AgIrO6Pt in P-31c, trigonal | DFT-r2SCAN | absolute local spin moment on Ir including SOC 0.62 Bohr magnetons
β-Cl2O3SeZn2 | r2SCAN+rVV10 | average atomic basin volume of zinc from Bader analysis 10.7 Å3 | average atomic basin volume of selenium from Bader analysis 16.1 Å3 | average atomic basin volume of chlorine from Bader analysis 31.3 Å3 | average atomic basin volume of oxygen from Bader analysis 13.9 Å3
AgGeHf in I4/mmm, tetragonal | DFT-r2SCAN | average atomic basin volume of hafnium from Bader analysis 15.2 Å3 | average atomic basin volume of silver from Bader analysis 17.2 Å3 | average atomic basin volume of germanium from Bader analysis 21.7 Å3
NiPd6Ta2 in P42/mnm, tetragonal | DFT-r2SCAN | tantalum 5d density of states at the Fermi energy per eV per tantalum atom 0.79 | nickel 3d density of states at the Fermi energy per eV per nickel atom 0.43 | palladium 4d density of states at the Fermi energy per eV per palladium atom 0.20
Ca2Ge4Ir3 in Cmce, orthorhombic | DFT-r2SCAN | ε2 at 0.5 eV excluding the intraband (Drude) term 70 | ε2 at 0.75 eV excluding the intraband (Drude) term 47 | ε2 at 1 eV excluding the intraband (Drude) term 37 | ε2 at 1.25 eV excluding the intraband (Drude) term 28 | ε2 at 1.5 eV excluding the intraband (Drude) term 17 | ε2 at 2 eV excluding the intraband (Drude) term 15
Al4MgNiO8 in R3m, rhombohedral | DFT-HSE06 | maximum absolute local magnetic moment on Ni (atomic-sphere integration) 1.68 Bohr magnetons
CaCrP2O7 in P-1 | r2SCAN+U | V/N 12.2 Å³ per atom [observed: volume 11.85 Å³/atom (diffraction)]
Ga2Ge2Se5 in R3m, rhombohedral | rVV10 | DOS near EF (about ±0.2 eV) 0.188 states/eV per atom
In2Se3 (diindium triselenide) in R3m, rhombohedral | r2SCANh | calculated min. direct gap 1.64 eV | calculated band gap with SOC 1.46 eV | volumetric mass density 5.50 g cm⁻³ | signed distance to the hull of all other phases (positive above) 7 meV atom⁻¹ [observed: band gap 1.25 eV (alpha (3R), rhombohedral layered, 300 K, scanning tunnelling spectroscopy); In2Se3 (orthorhombic): density 5.67 g/cm³]
L12 trinickel silicide, +4.5% shear, axes [110] and [001] | HSE12s (remark: without LO-TO splitting) | top zone-centre optical mode 348 cm^-1
Sr3Ce2ZrAs6 in C2/m | r2SCAN + SOC | spin-splitting energy ΔE (VB) 0.00 meV | α (VB spin splitting) 0.00 eV Å | conduction band spin-splitting energy 0.00 meV | conduction-band spin-splitting coefficient α 0.00 eV Å
AsCs2NaS4 in C2/m, monoclinic | r2SCAN+rVV10 | sulfur 3p band centre (filled states only, valence band top at zero) -1.43 eV
Al3Ge2Y3Zn in P-62m, hexagonal | DFT-r2SCAN | E_f -0.69 eV per atom
P21/m Nb2Se3(10-1) on R-3c Al2O3(01-12) | r2SCAN+rVV10 | minimum interfacial distance 2.81 angstrom | interfacial dipole energy -0.0904 eV
F6Fr2Pd in Fm-3m, cubic | DFT-HSE06 | calculated bandgap energy 4.58 eV
TaVO4 in Cmmm | r2SCAN+U | largest atomic magnetic moment 1.54 Bohr magnetons | net magnetization 0.00 T | ferromagnetic stabilization energy relative to the lowest competing magnetic order -6 meV per magnetic atom
Nb3Ta5 in P4/mmm | r2SCAN+rVV10 | DOS near EF (about ±0.2 eV) 1.343 states/eV per atom
YAl2Ge2 in P-3m1 | DFT-r2SCAN | current spin polarization P (majority minus minority) 0.00 % | lowest intraband plasma frequency over all polarization directions 1.81 eV | highest Drude plasma frequency along any direction 5.78 eV | resistivity × mean free path (ρλ) 18.0 10⁻¹⁶ Ω m² | ρ × λ (best axis) 12.9 10⁻¹⁶ Ω m² | ρ × λ (worst-case axis) 92.4 10⁻¹⁶ Ω m²
Au2CaY2 in P4/mbm, tetragonal | DFT-r2SCAN | reflectivity (450 nm) 53 % | reflectivity (550 nm) 63 % | reflectivity (633 nm) 64 % | reflectivity (650 nm) 64 %
GaRu2V in P4/mmm, tetragonal | DFT-r2SCAN | ruthenium 4d density of states at the Fermi energy per eV per ruthenium atom 0.28 | vanadium 3d density of states at the Fermi energy per eV per vanadium atom 1.16 | gallium 4s density of states at the Fermi energy per eV per gallium atom 0.019 | gallium 4p density of states at the Fermi energy per eV per gallium atom 0.046
Al3Au2Ba3 in Cmcm, orthorhombic | DFT-r2SCAN | plasma frequency 2.79 eV | √⟨v_F²⟩ 3.75 ×10⁵ m/s | electrical resistivity times electron MFP 25.1 ×10⁻¹⁶ Ω m² | minimum plasma energy ħω_p 2.28 eV | maximum plasma energy ħω_p 3.38 eV | ρλ along the most favorable axis 16.9 ×10⁻¹⁶ Ω m²
Ca2LaNi3Pt6 in R-3m, rhombohedral | DFT-r2SCAN | net magnetization 0.089 T | spin polarization at the Fermi level -14 %
AuCu2Hf3 in P4mm, tetragonal | DFT-r2SCAN | incompressibility 139 GPa
FeSnPb2O6 in R-3, R-3 order with 0% unlike pairs | DFT-r2SCAN | magnetization M 0.40 μB per atom
Nb3Ti2Mo4 in P-3m1 | DFT-PBEsol | intrinsic resistivity at 300 K 26.3 μΩ-cm
BaMgO8Si2Sr2 in P-3m1, trigonal | DFT-r2SCAN | one-dimensional rms displacement of Ba atoms at 0 K 0.039 angstrom | one-dimensional rms displacement of Sr atoms at 0 K 0.039 angstrom | one-dimensional rms displacement of Mg atoms at 0 K 0.048 angstrom | one-dimensional rms displacement of Si atoms at 0 K 0.040 angstrom | one-dimensional rms displacement of O atoms at 0 K 0.061 angstrom
BeCd4MgS3Te3 in Cm, monoclinic | rSCAN (remark: doubtful: it includes the strain energy of another functional's geometry) | energy of mixing ΔE_mix (reference states: Cd5BeS3Te3 and Mg5BeS3Te3, both in space group Cm) 1.188 meV atom⁻¹
MnMo4Ta5 in P4/mmm, tetragonal | DFT-r2SCAN | energy below which phonons contribute half of the electrical resistivity at 77 K 18 meV
Hf2Ni2Sn in P4/mbm, tetragonal | DFT-r2SCAN | Vzz(Hf) 21.2 ×10²¹ V/m² | asymmetry parameter η of the Hf EFG tensor 0.70 | magnitude of e²qQ/h at the Hf site 1725 MHz | highest zero-field quadrupole resonance frequency of the Hf nuclei 350 MHz | Vzz(Ni) -3.43 ×10²¹ V/m² | asymmetry parameter η of the Ni EFG tensor 0.07
Li2ZrSn3S6 in C2/m | r2SCAN + SOC | spin-splitting energy ΔE (VB) 0.00 meV | α (VB spin splitting) 0.00 eV Å | conduction band spin-splitting energy 0.00 meV | conduction-band spin-splitting coefficient α 0.00 eV Å
C5Ta2Ti3 in Immm, orthorhombic | PET-OMAD-S (machine-learned potential) | V/N 10.3 Å³ per atom
Cl6MgMnRb in C2, monoclinic | r2SCAN+U+rVV10 | average manganese spin moment with its induced spin polarisation included 4 Bohr magnetons